| crystal | space group | case | functional | remark | result | expt. |
|---|---|---|---|---|---|---|
| Y2IrGa | No. 11 | - | r2SCAN | - | states at the Fermi level 0.82 per eV per atom | - |
| Ba2AtBr3 | No. 115 | - | r2SCAN+rVV10 shifted to the HSE06 gap | - | refractive index at long wavelengths 1.86; electronic permittivity 3.47; refractive index at 589 nm 1.91; birefringence at long wavelengths 0.004; birefringence at 589 nm 0.005; Abbe number 28 | - |
| inverse Heusler Fe2CoGa | - | - | PBEsol+DMFT at 600 K with a fixed double counting | - | magnetic ions' share of the states at the poorer edge of the gap by DMFT, taken as 0 if there is no gap or a wide band sets it 0.00 % | - |
| (110)-oriented Ba2CuF6 surface | No. 64 | F termination above Ba, from the bulk band edges | HSE06 | - | surface ionization energy 6.9 eV | - |
| CsGeIBr2 | P4/mmm | - | r2SCAN+rVV10 | - | electron mass (in the ab plane) 1.0 m_e; electron mass (along c) 0.040 m_e | - |
| Ge43Te33Se24 glass | - | - | r2SCAN with HSE06's shift | a learned potential made the glass; this method failed a lab check: Tauc gap, between like materials | theoretical Tauc gap 0.508 eV | - |
| ZrMnPt2 | No. 139 | - | PET-OMat-S (machine-learned potential) | - | shear modulus (Hill average) 61.91 GPa; Young's modulus (Hill average) 160.0 GPa; elastic constant C11 161.4 GPa; elastic constant C12 86.22 GPa; elastic constant C13 115.1 GPa; elastic constant C33 247.0 GPa | - |
| (110)-oriented ordered Fe2Ga0.5Al2.5 surface | No. 123 | slab thickness = 6.2 Å | PBEsol | - | magnetic moment 0.5 μB per atom | - |
| LiIr2SnGe2 | No. 194 | - | r2SCAN, with independent particles | - | film's extinction coefficient k at 193 nm 2.41; film's refractive index n at 193 nm 2.06; thickness for an optical density of 3 at 193 nm 44 nm | - |
| Bi2FeInO6 | No. 146 | - | r2SCAN+U | - | mean Bader basin volume (Bi) 18.5 Å³; mean Bader basin volume (Fe) 8.0 Å³; mean Bader basin volume (In) 11.7 Å³; mean Bader basin volume (O) 13.1 Å³ | - |
| substitutional B at the SiO2/Si(001) interface, Si site, dimer model | - | 1.69 × 10¹⁴ atoms per square centimeter | r2SCAN | an idealized interface; this method failed its lab check | segregation energy (from the interior of Si) -0.21 eV | - |
| Nd5Si3C | No. 193 | - | r2SCAN | - | absorption of a small sphere in water (400 to 700 nm) 16 μm²/μm³; absorption of a small sphere in water (700 to 1350 nm) 6.5 μm²/μm³ | - |
| Hg2Cd2ZnSe5 | No. 119 | p-type carriers | HSE06 + spin-orbit coupling | - | highest power factor over relaxation time (300 K) 4.9 ×10¹⁰ W/(m K² s); highest power factor over relaxation time (600 K) 15 ×10¹⁰ W/(m K² s); highest power factor over relaxation time (900 K) 28 ×10¹⁰ W/(m K² s) | - |
| Zr3InC | Cmcm | - | r2SCAN | - | absorption of a small sphere in water (400 to 700 nm) 15 μm²/μm³; absorption of a small sphere in water (700 to 1350 nm) 6.2 μm²/μm³ | - |
| In3AlO6 | R-3 | at 600 K | r2SCAN | - | frequency below which heat is carried (50%) 61 cm-1; frequency below which heat is carried (90%) 124 cm-1 | - |
| C16H8BrClF3NO | No. 2 | - | r2SCAN+rVV10 | - | volume 11 Å³ per atom | - |
| CrSeS | No. 12 | - | HSE06 | - | theoretical band gap 0.0 eV | - |
| SnP3 (tin triphosphide) | No. 166 | - | r2SCAN | - | plasma energy 3.7 eV; root mean square Fermi speed 0.72 ×10⁶ m/s; states of both spins at Fermi level 0.21 per eV per atom; electron phonon coupling lambda 0.36; transport electron phonon coupling 0.34; phonon energy below which half of the transport coupling lies 18 meV | - |
| CaPd2F6 | No. 15 | - | r2SCAN | - | distance to the next valence band 0.26 eV | - |
| CuAlO2 (copper aluminum dioxide) | No. 122 | - | r2SCAN | - | volume 11 Å³ per atom | CuAlO2 (R-3m): volume = 10.04 Å³/atom (diffraction) |
| LaMgAg2 | No. 194 | - | r2SCAN | - | formation energy -0.3 eV per atom | - |
| BaSrCrRuO6 | P63mc | - | r2SCAN | - | magnetic moment 0.4 μB per atom | - |
| Y3O2(SeO3)2Cl | No. 62 | - | r2SCAN | - | electrons per atom (filled shells, O 2p) 4.9; band centre from the valence band top (filled shells, O 2p) -2.26 eV | - |
| MgS | F-43m | on the r2SCAN structure | DD-RSH-CAM | - | theoretical least direct gap 5.60 eV | - |